According to DFT-HSE06, TaRu₃ [Pm-3m, no. 221] has a formation energy of -0.3 eV/atom.

At the DFT-r2SCAN level, yttrium dititanate [Cmc2₁, no. 36] shows a bulk modulus of 158 GPa. Measurements on Y2Ti2O7 (Fd-3m) find a bulk modulus of 170.7 GPa (single crystal, resonant ultrasound spectroscopy).

At the HSE06 + spin-orbit coupling level, valence-band holes in La₃Ga₄Cl [I4/mcm, no. 140] shows a Seebeck coefficient at 600 K (doping 1e+18 per cm³) of -3 μV/K, a Seebeck coefficient at 600 K (doping 1e+19 per cm³) of -3 μV/K, a Seebeck coefficient at 600 K (doping 1e+20 per cm³) of -3 μV/K and a Seebeck coefficient at 600 K (doping 1e+21 per cm³) of -3 μV/K.

At the DFT-r2SCAN level, WFe3 [P4/mmm] shows a nearest neighbours (Fe–Fe) of 2.48 Å and a nearest neighbours (W–Fe) of 2.59 Å.

At the r²SCAN+rVV10 level, NbAs(101) (I4₁md) on a MoP₂(010) (Cmc2₁) substrate, coincidence cell 2 shows a work of separation of 1.96 J/m², a shortest distance across of 2.20 Å and a contact potential of -0.453 eV.

According to DFT-r2SCAN, Zn₂SnSiAs₄ [I-4, no. 82] has a hole mass (in the ab plane) of 0.40 m_e and a hole mass (along c) of 0.38 m_e.

According to r²SCANh, LaAsS₃ [Pna2₁, no. 33] has a calculated least direct gap of 1.94 eV, a calculated band gap with spin-orbit coupling of 1.88 eV, a density of 4.30 g/cm³ and an energy above competing phases of 45 meV/atom.

At the r²SCAN+rVV10 level, InSb₂Se₄Br [C2/m, no. 12] shows an electron mass within layers of 0.26 m_e, an electron density of states mass of 0.54 m_e, an effective density of conduction states at 300 K of 9.8e+18 per cm³, a distance to the next conduction band of 0.16 eV, a hole mass of 0.79 m_e and a hole mass within layers of 0.63 m_e.